Computed values

rhombohedral Ca3Co2O6 (R-3c) by r2SCAN meta-GGA (remark: the magnetic order is undecided) → magnetisation 0.38 T, lead of parallel spins over the best other order 0.0 meV per magnetic atom; vs observed: saturation moment per atom 0.4182 μB (single crystal, 10 K, SQUID magnetometry)
trigonal In4GaAlN6 (P3m1) by GFN1-xTB (tight binding) → lowest optical phonon at the zone centre (negative if imaginary) 35.55 cm⁻¹
P-3m1 CaCd2Sb2(10-11) on F-43m InSb(110), fit 3 by r2SCAN+rVV10 → work of separation 0.366 J/m², shortest distance across 2.72 Å, interface dipole -0.492 eV
monoclinic SiP2O7 (P21/c), at 300 K by r2SCAN meta-GGA → cubic forces at classical thermal displacements percent of harmonic 11, four phonon percent of heat carrying phonons scattering 9, tunnelling percent of conductivity 9
monoclinic Sr2TiO4 (P21/c), calculated at 300 K by r2SCAN meta-GGA → lattice thermal conductivity within one 100 nm grain (a) 1.5 W/(m K), lattice thermal conductivity within one 100 nm grain (b) 2.0 W/(m K), lattice thermal conductivity within one 100 nm grain (c) 1.5 W/(m K)
PbSnO3/Ba0.5Sr0.5Zr0.25Sn0.75O3 on PbSnO3(001) by a dielectric-dependent hybrid + SOC → hole barrier from the first layer into the second 0.996 eV, calculated first layer's gap 3.003 eV, calculated second layer's gap 5.093 eV
monoclinic HfB2O5 (P21) by r2SCAN meta-GGA → shear modulus 118 GPa, Young's modulus 294 GPa
trigonal BiPtSbO6 (P-31c) by r2SCAN meta-GGA → rms displacement along one axis at 0 K (Bi) 0.031 Å, rms displacement along one axis at 0 K (Pt) 0.026 Å, rms displacement along one axis at 0 K (Sb) 0.030 Å, rms displacement along one axis at 0 K (O) 0.055 Å
film of In2Ge2O7(111) [C2/m] on PtS(110) [P42/mmc] by r2SCAN+rVV10 → work of separation 1.11 J/m², shortest distance across 2.06 Å, interface dipole -0.42 eV
tetragonal LaCuAl6 (P4/mmm) by PET-MAD-S 1.6 (machine-learned potential) → elastic constant C44 50.19 GPa, Poisson's ratio (Hill average) 0.253, longitudinal speed of sound in a polycrystal 6.028 km/s, transverse speed of sound in a polycrystal 3.466 km/s, elastic Debye temperature 429.0 K
defect chalcopyrite CdAl2Se4 (I-4), in the MgAl2Se4 lattice by PET-OMat-S (machine-learned potential) → lowest optical phonon at the zone centre (negative if imaginary) 63.23 cm⁻¹
tetragonal CaZnF4 (I41/amd) by r2SCAN meta-GGA → highest polar longitudinal frequency 583 cm-1
CaAg2Zn2 (I4/mmm) by r2SCAN meta-GGA → colour CIELAB (L*) 94, colour CIELAB (a*) 0.00, colour CIELAB (b*) 2, colour CIELAB (C*) 2
Li10N3Br (P-6m2) by r2SCAN meta-GGA → energy above hull 0.0 meV/atom, cohesive energy 2.89 eV/atom, density 1.76 g/cm³
trigonal ordered NiSe0.5S1.5 (P-3m1) by r2SCAN+rVV10 → bulk modulus 61 GPa
CuRhAsO6 (Cc) by r2SCAN+U → energy above hull 106 meV/atom, density 6.04 g/cm³
orthorhombic YAuAl2 (Cmcm) by r2SCAN meta-GGA → mean Bader charge (Y) 1.60 e, mean Bader charge (Au) -3.10 e, mean Bader charge (Al) 0.75 e
orthorhombic WO3 (P212121) by r2SCAN meta-GGA (remark: signs depend on the cell's orientation) → electrons' part of the Pockels coefficient (r63) 0.04 pm/V, electrons' part of the Pockels coefficient (r41) 0.04 pm/V, electrons' part of the Pockels coefficient (r52) 0.05 pm/V
C21H18Si (P-1) by r2SCAN+rVV10 → electrons per atom (filled shells, Si 3p) 2.0, band centre from the valence band top (filled shells, Si 3p) -4.08 eV, electrons per atom (filled shells, C 2p) 3.2, band centre from the valence band top (filled shells, C 2p) -4.21 eV, electrons per atom (filled shells, H 1s) 0.7, band centre from the valence band top (filled shells, H 1s) -5.17 eV
tetragonal (NO)(BrF4) (I4cm) by r2SCAN+rVV10 shifted to the HSE06 gap → refractive index at long wavelengths 1.78, electronic permittivity 3.15, refractive index at 589 nm 1.84, birefringence at long wavelengths 0.161, birefringence at 589 nm 0.161, Abbe number 14
K2LaPrO4 (P2/m) by HSE06 hybrid DFT (remark: 4f levels left out) → calculated least direct gap 5.02 eV
Na3Ni2HfO6 (C2/m) by HSE06 hybrid DFT → calculated least direct gap 0.49 eV
Sc2PbSnO6 (R3) by r2SCAN meta-GGA → lowest optical phonon at the zone centre (negative if imaginary) 83.07 cm⁻¹, mean electronic relative permittivity 4.940, long-wavelength refractive index (mean over directions) 2.223, birefringence (extraordinary less ordinary index) -0.057
orthorhombic ordered MnAs0.5P0.5 (Pmmn) by r2SCAN meta-GGA → states at the Fermi level per eV per atom of its element (Mn 3d) 0.46, states at the Fermi level per eV per atom of its element (As 4s) 0.046, states at the Fermi level per eV per atom of its element (As 4p) 0.34, states at the Fermi level per eV per atom of its element (P 3p) 0.32
4H-SiC (P63mc), Ti on Si's site next to interstitial C by HSE06 hybrid DFT → net spin moment (charge +2) 0 μB, net spin moment (charge 0) 0 μB, net spin moment (charge -1) 1 μB, net spin moment (charge -2) 0 μB
(110)-oriented cubic Fr2TlRhF6 surface (Fm-3m), 13.1 Å thick film by HSE06 hybrid DFT → mean distance to the nearest neighbour 2.254 Å, distance between the film's outermost nuclei 12.10 Å, shortest distance between two atoms 1.950 Å
tetragonal BaAl2S4 (I422) by BEEF-vdW (remark: doubtful) → hole mass (harmonic mean over directions) 1.887 m_e
InGaBr2 (P21/m) by r2SCAN+rVV10 → formation energy -0.6 eV per atom
K2NiF4-type Rb2ZnF4 (I4/mmm) by G0W0+BSE → binding energy of the lowest direct exciton 2.277 eV, energy of the lowest bright exciton 8.343 eV, refractive index at 589 nm with excitons 1.452
Cu_i at the In0.5Al0.5P/In0.5Ga0.5P(001) heterointerface, 0.78 x 10^14 cm^-2 by r2SCAN meta-GGA → segregation energy (from the interior of In0.5Ga0.5P) -0.17 eV, segregation energy (from the interior of In0.5Al0.5P) 0.01 eV
LaAuO (P4/nmm) by r2SCAN+D3(BJ)-ATM (remark: doubtful) → electron effective mass 0.32 electron masses
cubic MgNi2Sn (Fm-3m), Sb as a dilute alloying solute by r2SCAN meta-GGA (remark: it replaces Sn) → heat of solution at saturation 0.45 eV, change of volume 0.0 Å³ per solute atom